zinc-blende cobalt(II) oxide (F-43m)
functional: r2SCAN
formation enthalpy: -1.12 eV per atom
experiment: CoO (cubic, Fm-3m): formation enthalpy -237.9 kJ/mol (298.15 K)

ClO2Os (P4/mmm), wavelength: 633, thickness: 20
functional: PBEsol
chroma √(a*² + b*²): 8
fraction of incident solar radiation absorbed by a flat surface: 18 %
light transmittance τ_v of a layer of thickness 20 nm under daylight illumination: 33 %
energy width of the hyperbolic regime: 0.00 eV
difference in reflectivity between polarization directions at a wavelength of 633 nm: 30 points

Li3SbS4 (lithium thioantimonate) (I-42m)
functional: HSE06
mean atomic volume: 21.8 A^3/atom

GeSiO4 (I-4)
functional: r2SCAN
shear modulus: 25.4 GPa
Young's modulus: 58.6 GPa

Rb4S4Si (P-42_1c)
functional: PBE
mean atomic volume: 33.7 A^3/atom

rock-salt titanium nitride, (110) surface plane, film thickness 5.9 Å
functional: PBE
remark: doubtful: it includes the strain energy of another functional's geometry
surface energy per unit area: 2.70 J/m^2

matlockite-type bismuth oxybromide
functional: HSE06
mean atomic volume: 23.3 A^3/atom
experiment: volume 20.64 Å³/atom (diffraction)

ILiO6Sr2 (C2/m)
functional: r2SCAN
mean atomic volume: 12.4 A^3/atom

RuIrAgMo (P3m1)
functional: PBEsol
bulk modulus: 249 GPa

h-lithium borohydride
functional: PBE
calculated lowest direct bandgap: 6.92 eV

AgCa2Se4Y (Cmmm)
functional: r2SCAN, of the electrons alone, at long wavelengths
birefringence Δn: 0.037
optical index n: 2.515

Cs3VSe4 (I-43m)
functional: r2SCAN+rVV10
D_calc: 4.15 g cm⁻³
energy relative to the most stable decomposition products: 78 meV per atom
cohesive energy E_c: 3.51 eV per atom

AgF3H2 (Immm)
functional: r2SCAN+D4
remark: or more
highest hole effective mass in any crystal direction: 50 m_e

wolframite indium tantalate (P2/c)
functional: PBE
mean atomic volume: 12.5 A^3/atom
experiment: volume 11.98 Å³/atom (diffraction)

CdMgSe2 (P3m1)
functional: PBEsol
lowest q = 0 optical phonon frequency ν_opt (minus sign if imaginary): 41.79 cm⁻¹
κ_l,avg (300 K): 6.750 W m⁻¹ K⁻¹
300 K lattice thermal conductivity (LTC) transverse to the c axis: 7.074 W m⁻¹ K⁻¹
κ_L along the c axis at 300 K: 6.103 W m⁻¹ K⁻¹
mean κ_lat of the monoisotopic crystal at T = 300 K: 6.948 W m⁻¹ K⁻¹

stannite-type copper manganese tin selenide
functional: HSE06
calculated energy gap: 0.86 eV
experiment: Cu2MnSnSe4 (kesterite, I-4): band gap 0.88 eV (direct)

F3HfORb (P-3m1)
functional: HSE06
formation enthalpy: -3.42 eV per atom

scheelite-type lithium scandium tetrafluoride
functional: r2SCAN
remark: without LO-TO splitting
maximum zone-center phonon frequency (no LO-TO splitting): 527 cm⁻¹

BaCu2Ge2O7 (Pnma)
functional: r2SCAN
D_calc: 5.20 g cm⁻³
energy relative to the most stable decomposition products: 1 meV per atom
cohesive energy E_c: 4.89 eV per atom

WO2Cl2 (Fmm2)
functional: r2SCAN+rVV10
mean atomic volume: 20.6 A^3/atom

CsLi2Cl3 (Pbcn)
functional: HSE06, on the structure from r2SCAN+rVV10
HSE06 electronic dielectric constant: 2.49

double perovskite strontium magnesium tungstate (I4/m)
functional: a calculation of effective masses (r2SCAN on HSE06's structure, without spin-orbit coupling)
mean hole effective mass m_h*: 2.21 m_e
electron DOS mass: 3.06 m_e
electron effective mass in the lightest direction: 0.91 m_e
heaviest principal electron mass: 1.69 m_e
energy separation to the next conduction band at the CBM: 1.06 eV
DOS effective mass m_d* for holes: 8.34 m_e

BaAg2TiS4 (I-42m)
functional: r2SCAN
mean atomic volume: 24.1 A^3/atom

BaCdSbH (Pmn21)
functional: r2SCAN
calculated Kane energy at the minimum direct band gap: 4.43 eV
calculated offset of the absorption edge above E_g: 0.32 eV